Crystal; Symmetry; Case; Functional; Remark; Result; experiment
monoclinic RbK(OH)Br; P21/m, #11; -; r2SCAN+rVV10; -; "mean net atomic charge of Rb from Bader analysis 0.83 e; mean net atomic charge of K from Bader analysis 0.84 e; mean net atomic charge of O from Bader analysis -1.34 e; mean net atomic charge of H from Bader analysis 0.50 e; mean net atomic charge of Br from Bader analysis -0.83 e"; -
rhombohedral Sr-La-Pt compound Sr3LaPt8; R3m, #160; -; r²SCAN; -; resistivity–mean free path product along the worst axis 12.2 ×10⁻¹⁶ Ω m²; -
tetragonal Nb-Pd-Al compound NbPd12Al3; P4/mmm, #123; -; r²SCAN; -; g(E_F) 0.46 per eV per atom; -
monoclinic iron platinum selenide (FePtSe4); C2/m, #12; -; r2SCAN+rVV10; -; theoretical bandgap energy 0.00 eV; -
CaYCo2N2; P-4m2; double counting: following, bands: r2scan, kelvin: 600; r2SCAN+DMFT at 600 K; -; percentage of magnetic-ion-derived states at the poorer edge of the DMFT gap E_g, reported as 0 if E_g is zero or set by a wide band 0.00 %; -
triclinic Ge11Si18As3; P1, #1; (As_Si + Si_As) defect complex, charge: 0; r²SCAN; -; swap energy ΔE_swap for two nearby atoms -0.17 eV; -
rhombohedral ZnInAsTe; R3m, #160; neutral missing zinc atom (v_Zn); r²SCAN; -; net moment change per monovacancy (ΔM_vac) 0.00 μ_B; -
hexagonal Hf3Ru3GeAs2; P-62m, #189; -; r²SCAN; -; "unscreened Drude plasma energy 3.48 eV; smallest principal value of unscreened ħω_p 2.40 eV; lowest plasmon frequency 21.09 eV; percentage of solar radiation absorbed by an opaque slab 48 %; visible light transmittance of a 10 nm film 20 %; width of the hyperbolic region 0.00 eV"; -
orthorhombic mercury beryllium selenide (HgBeSe2); Pna21, #33; mercury-on-selenium antisite defect (Hg_Se), position 4a, x/a = 0.11, y/b = 0.15, z/c = 0.6; r2SCAN with HSE06 band edges; -; "unpaired-electron count n_unp at a net charge of +2 0.00; unpaired-electron count n_unp at a net charge of +1 1; unpaired-electron count n_unp at a net charge of 0 0.00; unpaired-electron count n_unp at a net charge of -1 1"; -
monoclinic potassium lead zirconium telluride (K2PbZrTe4); P2/m, #10; -; r2SCAN+rVV10 shifted to the HSE06 gap; -; "n_∞ 3.12; optical dielectric constant 9.74; n at 589 nm 2.99; static electronic birefringence 0.705; birefringence at 589 nm 0.631; direct optical absorption onset E_onset at 1 μm⁻¹ 1.15 eV"; -
monoclinic C10H10N4O4S2; P21/c, #14; -; r2SCAN+rVV10; -; CBM effective mass 2.70 m_0; -
hexagonal strontium copper arsenide (SrCuAs); P-6m2, #187; -; r²SCAN; -; DOS within ~0.4 eV of E_F 0.198 states/eV per atom; -
triclinic C7H6Cl2N2S; P-1, #2; -; r2SCAN+rVV10; -; "single-crystal elastic constant C44 6.1 GPa; single-crystal elastic constant C55 16.8 GPa; single-crystal elastic constant C66 7.7 GPa; single-crystal elastic constant C14 -0.7 GPa; single-crystal elastic constant C15 -8.3 GPa; single-crystal elastic constant C16 3.5 GPa"; -
rhombohedral BiGeSbSe4; R3m, #160; -; HLE17; -; CBM effective mass 0.47 m_0; -
Be2SeS; I-42d; Be vacancy; r2SCAN with HSE06 band edges; further charges may be stable; emission linewidth at 300 K for electron capture by the -1 charge state 0.36 eV; -
orthorhombic Cu2HgSnSe2S2; Fmm2, #42; -; r2SCAN + SOC; The undoped crystal's own electrons and holes change the coefficient by 10 μV/K or more up to 10¹⁹ per cm³ at 300 K, up to 10²⁰ at 600 K and up to 10²⁰ at 900 K, and the second set's often at heavier doping and lower temperature too. Those values, of which some even have their sign reversed, hang on the gap, and on giving electrons and holes the same relaxation time. r2SCAN usually makes a gap too narrow. HSE06 gives these bands a gap of 0.54 eV; "ratio of a-axis electrical conductivity to relaxation time at 300 K without doping 0.35 ×10¹⁸ per Ω m s; ratio of a-axis electrical conductivity to relaxation time at 600 K without doping 1.6 ×10¹⁸ per Ω m s; ratio of a-axis electrical conductivity to relaxation time at 900 K without doping 3.6 ×10¹⁸ per Ω m s; σ_bb/τ at zero doping and T = 300 K 0.36 ×10¹⁸ per Ω m s; σ_bb/τ at zero doping and T = 600 K 1.5 ×10¹⁸ per Ω m s; σ_bb/τ at zero doping and T = 900 K 3.4 ×10¹⁸ per Ω m s"; -
tetragonal yttrium silver oxide (Y2AgO4); I4/mmm, #139; -; r²SCAN; -; volume per atom 13.3 Å^3/atom; -
trigonal Ba-Mn-Bi compound BaMn2Bi2; P-3m1, #164; -; r²SCAN; -; "largest local moment 4.37 μ_B; spontaneous magnetization 0.00 T; lowest energy among non-FM spin configurations, referenced to FM -172 meV per magnetic atom"; BaMn2Bi2 (ThCr2Si2-type, I4/mmm): ordered moment 3.83 μB (single crystal, for Mn, 4 K, single-crystal neutron diffraction)
monoclinic Cs2KU2Si4O14; P2/m, #10; -; HSE06; -; theoretical bandgap energy 2.76 eV; -
monoclinic Ca-Ga compound CaGa4; C2/m, #12; -; r²SCAN; -; "unscreened Drude plasma energy 3.42 eV; smallest principal value of unscreened ħω_p 2.43 eV; lowest plasmon frequency 13.44 eV; percentage of solar radiation absorbed by an opaque slab 37 %; visible light transmittance of a 10 nm film 13 %; width of the hyperbolic region 0.00 eV"; -
tetragonal lanthanum scandium iridium germanide (La2ScIr4Ge3); P-4m2, #115; -; r²SCAN; -; "plasma energy 3.33 eV; Fermi velocity v_F (rms) 4.06 ×10⁵ m/s; resistivity–mean free path product (ρλ) 19.0 ×10⁻¹⁶ Ω m²; minimum plasma frequency 2.97 eV; max. plasma freq. 3.49 eV; product of bulk resistivity and mean free path (ρ_0λ) along the optimal axis 16.9 ×10⁻¹⁶ Ω m²"; -
half-Heusler ZrRhSb; -; -; r²SCAN; -; "dω_max/dP 2.9 cm-1/GPa; Grüneisen parameter of the highest-frequency mode 2.09; lowest mode Grüneisen constant from 50 cm-1 upwards 1.85; bulk modulus 149 GPa"; -
HfMoMn4; F-43m; -; r²SCAN; -; "Mn–Mn nearest-neighbor distance 2.50 Å; minimum hafnium–manganese bond distance d_min 2.94 Å; minimum molybdenum–manganese bond distance d_min 2.94 Å"; -
orthorhombic palladium germanide (Pd3Ge); Pnma, #62; -; r²SCAN; -; "zz component of the Ge electric-field-gradient tensor in its principal axis system 3.33 ×10²¹ V/m²; Ge-site field-gradient asymmetry parameter 0.13; Ge quadrupolar coupling constant C_Q (absolute value) 15.8 MHz; frequency of the uppermost Ge NQR line 2.63 MHz"; -
monoclinic silver manganese chromium selenide (Ag2MnCr2Se6); C2/m, #12; -; r²SCAN; -; "4d orbital population per Ag atom (occupied states) 9.8; normalized first moment of the occupied Ag 4d projected density of states about the VBM -3.91 eV; 3d orbital population per Mn atom (occupied states) 5.3; normalized first moment of the occupied Mn 3d projected density of states about the VBM -3.73 eV; 3d orbital population per Cr atom (occupied states) 4.7; normalized first moment of the occupied Cr 3d projected density of states about the VBM -2.41 eV"; -
tetragonal strontium palladium silver nitride (Sr2PdAgN); P4/mmm, #123; -; r²SCAN; -; "single-crystal elastic constant C11 105 GPa; single-crystal elastic constant C12 20.4 GPa; single-crystal elastic constant C13 43.2 GPa; single-crystal elastic constant C33 160 GPa; single-crystal elastic constant C44 23.8 GPa; single-crystal elastic constant C66 23.5 GPa"; -
orthorhombic Cr-Ir-Al compound CrIr2Al8; Immm, #71; -; r²SCAN; -; maximum spin moment within an atomic sphere 1.33 μ_B; -
RbCaF3; Pm-3m; -; PBEsol; -; bulk modulus 53 GPa; bulk modulus 50 GPa (295 K, high-pressure neutron powder diffraction)
triclinic Y-Zn-Ga compound YZn2Ga3; P-1, #2; -; r²SCAN; -; "plasma energy 4.03 eV; Fermi velocity v_F (rms) 6.55 ×10⁵ m/s; resistivity–mean free path product (ρλ) 21.3 ×10⁻¹⁶ Ω m²; minimum plasma frequency 3.26 eV; max. plasma freq. 4.51 eV; product of bulk resistivity and mean free path (ρ_0λ) along the optimal axis 17.4 ×10⁻¹⁶ Ω m²"; -
orthorhombic palladium bismuth arsenide (Pd4BiAs3); Imm2, #44; -; r²SCAN; -; volume per atom 18.5 Å^3/atom; -
trigonal magnesium hafnium bromide (MgHfBr6); P-31c, #163; -; a hybrid's calculation of manganese's light (HSE06 ΔSCF on r2SCAN+U's structure, scaled to measurement); -; photon energy of Mn(II) emission 1.91 eV; -
orthorhombic cobalt nickel indium antimonide (CoNiInSb); Pmma, #51; -3% isotropic strain within the (100) plane; PBEsol; -; "DOS within ~0.2 eV of E_F 0.773 states/eV per atom; highest spin moment of any atom 0.000 μ_B; ΔE vs. the undeformed cell 8.094 meV per atom; average of the two in-plane principal stresses (tension taken as positive) -2.592 GPa"; -